DFT results

Within r2SCAN+rVV10, BaZrSb2 (R-3m) is found to have an energy above hull of 14 meV/atom, a cohesive energy of 4.47 eV/atom, a states at Fermi level of 0.19 per eV per atom, an unenhanced Sommerfeld coefficient of 1.80 mJ/(mol K²), a density of 6.09 g/cm³ and a formation energy with spin-orbit coupling of -1.020 eV/atom.
Within r2SCAN, Ni3Zn2 (R-3m) is found to have an energy above hull of 87 meV/atom, a cohesive energy of 3.50 eV/atom, a states at Fermi level of 0.65 per eV per atom, an unenhanced Sommerfeld coefficient of 7.60 mJ/(mol K²) and a density of 8.97 g/cm³.
Within r2SCAN+rVV10, FeCoRb2S4 (Fddd, #70) is found to have an energy above hull of 22 meV/atom, a cohesive energy of 3.92 eV/atom, a states at Fermi level of 0.50 per eV per atom, an unenhanced Sommerfeld coefficient of 9.44 mJ/(mol K²) and a density of 3.37 g/cm³.
Sc4SeS3 (P63/mmc) was studied in r2SCAN, where its energy above hull equals 12 meV/atom, its cohesive energy equals 5.50 eV/atom, its states at Fermi level equals 0.42 per eV per atom, its unenhanced Sommerfeld coefficient equals 7.92 mJ/(mol K²) and its density equals 4.02 g/cm³.
Within r2SCAN, Ni6Be5B (Cmmm) is found to have an energy above hull of 35 meV/atom, a cohesive energy of 4.82 eV/atom, a states at Fermi level of 0.38 per eV per atom, an unenhanced Sommerfeld coefficient of 10.8 mJ/(mol K²) and a density of 6.64 g/cm³.
Within r2SCAN, Pd9Fe2Hf (P4/mmm, #123) is found to have an energy above hull of 11 meV/atom, a cohesive energy of 4.78 eV/atom, a states at Fermi level of 0.39 per eV per atom, an unenhanced Sommerfeld coefficient of 10.9 mJ/(mol K²), a density of 11.59 g/cm³ and a formation energy with spin-orbit coupling of -0.391 eV/atom.
Within r2SCAN, Zn2Pt2YBa (P-3m1, #164) is found to have an energy above hull of 15 meV/atom, a cohesive energy of 4.28 eV/atom, a states at Fermi level of 0.62 per eV per atom, an unenhanced Sommerfeld coefficient of 8.76 mJ/(mol K²), a density of 8.99 g/cm³ and a formation energy with spin-orbit coupling of -0.853 eV/atom.
Within r2SCAN, AgPd6Sb (P4/mmm, #123) is found to have an energy above hull of 23 meV/atom, a cohesive energy of 3.98 eV/atom, a states at Fermi level of 0.72 per eV per atom, an unenhanced Sommerfeld coefficient of 13.60 mJ/(mol K²), a density of 11.4 g/cm³ and a formation energy with spin-orbit coupling of -0.228 eV/atom.
Within r2SCAN, Al3GaPd4 (R3, #146) is found to have an energy above hull of 2 meV/atom, a cohesive energy of 4.61 eV/atom, a states at Fermi level of 0.25 per eV per atom, an unenhanced Sommerfeld coefficient of 4.80 mJ/(mol K²) and a density of 8.27 g/cm³.
Within r2SCAN+U+rVV10, Fe2CoRbCl8 (P-1, #2) is found to have an energy above hull of 86 meV/atom, a states at Fermi level of 0.62 per eV per atom, an unenhanced Sommerfeld coefficient of 17.5 mJ/(mol K²) and a density of 2.85 g/cm³.
Within r2SCAN, NpBiTl2O8 (Cmmm, #65) is found to have an energy above hull of 79 meV/atom, a cohesive energy of 4.33 eV/atom, a states at Fermi level of 0.08 per eV per atom, an unenhanced Sommerfeld coefficient of 2.4 mJ/(mol K²), a density of 9.24 g/cm³ and a formation energy with spin-orbit coupling of -1.502 eV/atom.
Within r2SCAN, CuIrSc2 (Fm-3m, #225) is found to have an energy above hull of 0.0 meV/atom, a cohesive energy of 5.51 eV/atom, a states at Fermi level of 0.52 per eV per atom, an unenhanced Sommerfeld coefficient of 4.92 mJ/(mol K²), a density of 8.58 g/cm³ and a formation energy with spin-orbit coupling of -0.736 eV/atom.
CsCmO3 (Pm-3m, #221) was studied in r2SCAN, where its energy above hull equals 101 meV/atom, its cohesive energy equals 4.78 eV/atom, its states at Fermi level equals 0.76 per eV per atom, its unenhanced Sommerfeld coefficient equals 2.15 ×10⁻⁴ k_B/K per atom, its density equals 8.41 g/cm³ and its net moment equals 5 μB per formula unit.
Within r2SCAN, Y4MgCo (F-43m) is found to have an energy above hull of 19 meV/atom, a cohesive energy of 3.88 eV/atom, a states at Fermi level of 0.85 per eV per atom, an unenhanced Sommerfeld coefficient of 12.06 mJ/(mol K²) and a density of 4.58 g/cm³.
Within r2SCAN, MnCrP (P-62m, #189) is found to have an energy above hull of 0.0 meV/atom, a cohesive energy of 3.85 eV/atom, a states at Fermi level of 0.61 per eV per atom, an unenhanced Sommerfeld coefficient of 4.32 mJ/(mol K²) and a density of 5.83 g/cm³.
V6Mo (R-3) was studied in r2SCAN, where its energy above hull equals 16 meV/atom, its cohesive energy equals 4.85 eV/atom, its states at Fermi level equals 1.34 per eV per atom, its unenhanced Sommerfeld coefficient equals 22.05 mJ/(mol K²) and its density equals 7.02 g/cm³.
MnCo3Ir12 (P4/mmm) was studied in r2SCAN, where its energy above hull equals 42 meV/atom, its cohesive energy equals 6.46 eV/atom, its states at Fermi level equals 0.94 per eV per atom, its unenhanced Sommerfeld coefficient equals 35.7 mJ/(mol K²), its density equals 19.33 g/cm³ and its formation energy with spin-orbit coupling equals -0.038 eV/atom.
CuPtSr2 (R3m, #160) was studied in r2SCAN+rVV10, where its energy above hull equals 36 meV/atom, its cohesive energy equals 4.01 eV/atom, its states at Fermi level equals 0.72 per eV per atom, its unenhanced Sommerfeld coefficient equals 6.80 mJ/(mol K²), its density equals 5.73 g/cm³ and its formation energy with spin-orbit coupling equals -0.450 eV/atom.
Zn4Mg6Ba (P-6m2, #187) was studied in r2SCAN, where its energy above hull equals 9 meV/atom, its cohesive energy equals 1.80 eV/atom, its states at Fermi level equals 0.39 per eV per atom, its unenhanced Sommerfeld coefficient equals 10.0 mJ/(mol K²) and its density equals 3.77 g/cm³.
Within r2SCAN, Ta2Sr3O2N4 (I4/mmm, #139) is found to have an energy above hull of 99 meV/atom, a cohesive energy of 6.05 eV/atom, a states at Fermi level of 0.12 per eV per atom, an unenhanced Sommerfeld coefficient of 3.0 mJ/(mol K²), a density of 7.07 g/cm³ and a formation energy with spin-orbit coupling of -1.857 eV/atom.
Within r2SCAN+rVV10, MnNi2Te6 (C2/m, #12) is found to have an energy above hull of 37 meV/atom, a cohesive energy of 3.41 eV/atom, a states at Fermi level of 0.51 per eV per atom, an unenhanced Sommerfeld coefficient of 10.80 mJ/(mol K²), a density of 6.97 g/cm³ and a formation energy with spin-orbit coupling of -0.266 eV/atom.
ZrHf2O (Cc, #9) was studied in r2SCAN, where its energy above hull equals 6 meV/atom, its cohesive energy equals 6.79 eV/atom, its states at Fermi level equals 0.27 per eV per atom, its unenhanced Sommerfeld coefficient equals 2.56 mJ/(mol K²), its density equals 11.06 g/cm³ and its formation energy with spin-orbit coupling equals -1.477 eV/atom.
Pt3Co (Pm-3m, #221) was studied in r2SCAN, where its energy above hull equals 0.0 meV/atom, its cohesive energy equals 5.58 eV/atom, its states at Fermi level equals 0.79 per eV per atom, its unenhanced Sommerfeld coefficient equals 7.48 mJ/(mol K²), its density equals 18.44 g/cm³ and its formation energy with spin-orbit coupling equals -0.119 eV/atom.
Within r2SCAN, AlPt3Rh (Cmcm, #63) is found to have an energy above hull of 61 meV/atom, a cohesive energy of 5.74 eV/atom, a states at Fermi level of 0.80 per eV per atom, an unenhanced Sommerfeld coefficient of 9.35 mJ/(mol K²), a density of 16.28 g/cm³ and a formation energy with spin-orbit coupling of -0.513 eV/atom.
Within r2SCAN, Re3B (Cmcm, #63) is found to have an energy above hull of 0.0 meV/atom, a cohesive energy of 7.43 eV/atom, a states at Fermi level of 0.54 per eV per atom, an unenhanced Sommerfeld coefficient of 5.12 mJ/(mol K²), a density of 19.2 g/cm³ and a formation energy with spin-orbit coupling of -0.193 eV/atom. When it is measured, the Sommerfeld coefficient is 9.6 mJ/(mol K²) (from the heat capacity, on a polycrystal) and the density is 19.66 g/cm³ (X-ray density).
Within r2SCAN+rVV10, RbNiUSe3 (Cmcm) is found to have an energy above hull of 0.0 meV/atom, a cohesive energy of 4.58 eV/atom, a states at Fermi level of 0.33 per eV per atom, an unenhanced Sommerfeld coefficient of 4.68 mJ/(mol K²), a density of 6.44 g/cm³ and a formation energy with spin-orbit coupling of -1.277 eV/atom.
Rb2GdF6 (P-62m) was studied in r2SCAN, where its energy above hull equals 55 meV/atom, its cohesive energy equals 4.46 eV/atom, its states at Fermi level equals 1.00 per eV per atom, its unenhanced Sommerfeld coefficient equals 21.33 mJ/(mol K²) and its density equals 4.86 g/cm³.
InHf2ScN (P4/mmm, #123) was studied in r2SCAN, where its energy above hull equals 106 meV/atom, its cohesive energy equals 5.75 eV/atom, its states at Fermi level equals 0.62 per eV per atom, its unenhanced Sommerfeld coefficient equals 7.30 mJ/(mol K²), its density equals 10.02 g/cm³ and its formation energy with spin-orbit coupling equals -0.961 eV/atom.
Within r2SCAN, Ti3HfP2 (I4mm, #107) is found to have an energy above hull of 30 meV/atom, a cohesive energy of 5.69 eV/atom, a states at Fermi level of 0.47 per eV per atom, an unenhanced Sommerfeld coefficient of 6.60 mJ/(mol K²), a density of 6.91 g/cm³ and a formation energy with spin-orbit coupling of -1.160 eV/atom.
Co2ThGe2 (I4/mmm, #139) was studied in r2SCAN, where its energy above hull equals 0.0 meV/atom, its cohesive energy equals 5.20 eV/atom, its states at Fermi level equals 0.51 per eV per atom, its unenhanced Sommerfeld coefficient equals 6.00 mJ/(mol K²), its density equals 9.86 g/cm³ and its formation energy with spin-orbit coupling equals -0.569 eV/atom.
Zn5Ti3 (Cmmm, #65) was studied in r2SCAN, where its energy above hull equals 83 meV/atom, its cohesive energy equals 2.88 eV/atom, its states at Fermi level equals 0.55 per eV per atom, its unenhanced Sommerfeld coefficient equals 10.32 mJ/(mol K²) and its density equals 6.47 g/cm³.
TiCo3P2 (C2/m) was studied in r2SCAN, where its energy above hull equals 87 meV/atom, its cohesive energy equals 4.98 eV/atom, its states at Fermi level equals 0.34 per eV per atom, its unenhanced Sommerfeld coefficient equals 4.86 mJ/(mol K²) and its density equals 6.88 g/cm³.